Experimental results

| composition | cell volume V [Å³], measured |
|---|---|
| Gd3Al5O12 (garnet, Ia-3d, Z = 8, X-ray diffraction) | 1777 |
| Ba3BiN (P63/mmc, 10 atoms per cell, Guinier powder XRD) | 335.3 |
| CdHClO (P63mc, Z = 2, diffraction) | 119 |
| Na2SrV4O12 (P4/nbm, Z = 2, powder diffraction) | 561.2 |
| UOs2 (C15, Fd-3m, Z = 8) | 424.2 |
| Ni20Zr3B6 (Cr23C6 type (tau), Fm-3m, Z = 4) | 1189 |
| Mn2TeO6 (trirutile, P42/mnm, Z = 2, powder, X-ray diffraction) | 193.5 |
| Ti (hcp, P63/mmc, 2 atoms per cell, 298 K) | 35.35 |
| YMnO3 (hexagonal, P63cm, Z = 6) | 372.4 |
| C7ClF4N (Pca21, 52 atoms per cell, 180 K, X-ray diffraction) | 736.7 |
| Li5Tl2 (R-3m, hexagonal axes, Z = 3, diffraction) | 392.9 |
| CaTiO3 (cubic perovskite, Pm-3m, 5 atoms per cell) | 59.17 |
| K3Bi (BiF3 type, Fm-3m, 16 atoms per cell) | 682.6 |
| LiH (rock-salt, Fm-3m, Z = 4, single crystal, 298 K, deuteride, 6LiD isotopic composition, x-ray diffraction) | 67.44 |
| PbO2 (P42/mnm, 6 atoms per cell, diffraction) | 83.27 |
| Na2Ge2Se5 (Pna21, 36 atoms per cell, 293 K, diffraction) | 955.4 |